Measured properties

formula & method & unit cell volume \\
\hline
SiO2 (keatite, P41212, Z = 12) & experiment & 479.2 Å³, or 13.31 Å³ per atom \\
TaB2 (AlB2 type, P6/mmm, 3 atoms per cell) & experiment & 26.86 Å³, or 8.95 Å³ per atom \\
Cu (fcc, Fm-3m, 4 atoms per cell, precise measurement) & experiment & 47.24 Å³, or 11.81 Å³ per atom \\
PtSn2 (fluorite type, Fm-3m, Z = 4) & experiment & 263.4 Å³, or 21.95 Å³ per atom \\
PbFBr (tetragonal, P4/nmm, 6 atoms per cell) & experiment & 133.4 Å³, or 22.23 Å³ per atom \\
Cu3AsS4 (I-42m, 16 atoms per cell, single crystal, single-crystal X-ray diffraction) & experiment & 292.2 Å³, or 18.26 Å³ per atom \\
CaPb3 (cP4, Pm-3m, 4 atoms per cell) & experiment & 117.6 Å³, or 29.41 Å³ per atom \\
SrBrF (P4/nmm, 6 atoms per cell) & experiment & 130.5 Å³, or 21.76 Å³ per atom \\
NiPbF6 (R-3, hexagonal axes, Z = 3) & experiment & 329.1 Å³, or 13.71 Å³ per atom \\
CeCo4B4 (P42/nmc, Z = 2, diffraction) & experiment & 182.3 Å³, or 10.13 Å³ per atom \\
CaB2F8 (Pbca, Z = 8, diffraction) & experiment & 1106 Å³, or 12.56 Å³ per atom \\
MgCr2O4 (spinel, Fd-3m, Z = 8) & experiment & 572.8 Å³, or 10.23 Å³ per atom \\